## LaBiPt (F-43m, 12 atoms per cell)
Experimental results
cell volume V: 323.8 Å³, or 26.98 Å³ per atom

## Cs2LiGa3F12 (R-3m, hexagonal axes, 54 atoms per cell)
Experimental results
cell volume V: 798.1 Å³, or 14.78 Å³ per atom

## ErVO4 (I41/amd, 24 atoms per cell, powder)
Experimental results
cell volume V: 315.9 Å³, or 13.16 Å³ per atom

## RbNa7Co2O6 (C2/m, 32 atoms per cell, diffraction)
Experimental results
cell volume V: 508.8 Å³, or 15.90 Å³ per atom

## CuC5O5N3H5 (Pnma, 76 atoms per cell, 173 K, diffraction)
Experimental results
cell volume V: 775 Å³, or 10.20 Å³ per atom

## PrN (Fm-3m, Z = 4)
Experimental results
cell volume V: 138.2 Å³, or 17.27 Å³ per atom

## V2Ga5 (P4/mbm, Z = 2, powder X-ray diffraction)
Experimental results
cell volume V: 216.2 Å³, or 15.44 Å³ per atom

## PdAs2 (pyrite, Pa-3, 12 atoms per cell)
Experimental results
cell volume V: 213.8 Å³, or 17.82 Å³ per atom